First-principles data

- AuCs$_2$CuTe$_2$ in No. 12: PET-OMat-S+D3(BJ) (machine-learned potential) V/N 41.6 Å³/atom
- Hf$_5$N$_2$ in No. 2: PBEsol density of states N(E) averaged over approximately E$_F$ ± 0.4 eV 0.583 states/eV per atom
- Mo2O4(P2O7) in Pnma: r2SCAN number of electrons in occupied 4d states per Mo atom 3.4, molybdenum 4d band centre (filled states only, valence band top at zero) -3.90 eV, number of electrons in occupied 3p states per P atom 1.1, phosphorus 3p band centre (filled states only, valence band top at zero) -5.50 eV, number of electrons in occupied 2p states per O atom 4.8, oxygen 2p band centre (filled states only, valence band top at zero) -2.68 eV
- Ag$_6$BaSn$_2$ in No. 123: r2SCAN calculated energy gap including spin-orbit interaction 0.00 eV
- Bi$_5$O$_{12}$Ru$_2$ in No. 12: r²SCAN+DMFT at 600 K magnetic-ion share of the DMFT DOS at the gap edge where that share is smaller (0 if gapless or if a wide band sets the gap) 0.00 %
- NbN on O-terminated diamond(001): r²SCAN with HSE06 band edges (remark: this method failed its lab check) Φ$_{Bn}$ 3.28 eV, Φ$_{Bp}$ 2.02 eV
- Cl$_4$F$_2$Rb$_2$U in No. 12: HSE06 calculated smallest direct band-gap energy E$_g$,dir 3.60 eV
- Zr3PdPt2Zn2Al in Amm2: r2SCAN average imaginary part of the interband relative permittivity (800–2500 nm) 30
- B$_2$F$_8$Mn in No. 12: r²SCAN+U+rVV10 energy above the convex hull 52 meV per atom, mass per unit volume 3.12 g/cm³
- jeppeite (K$_2$O$_{13}$Ti$_6$), at a temperature of 300 K: r2SCAN median mean free path of heat carriers 20 nm, median group velocity v$_g$ of the heat carriers 3.4 km/s, median relaxation time of heat-carrying phonons 5.0 ps
- CdZn3S4 in P-43m, ion: Mn2+, site: Zn: a hybrid's calculation of manganese's light (HSE06 ΔSCF on r²SCAN+U's structure, scaled to measurement) emission energy E$_{em}$ of Mn²⁺ 2.169 eV
- rhombohedral LaFeO3 in R-3c, -1% uniaxial strain along [0001]: r²SCAN+rVV10 net magnetic moment μ 0.96 Bohr magnetons per atom [experiment: unstrained LaFeO3 (orthorhombic perovskite, Pnma): saturation moment per atom = 0.0088 μB (single crystal, in a saturating field, weak ferromagnetic moment of canted antiferromagnet)]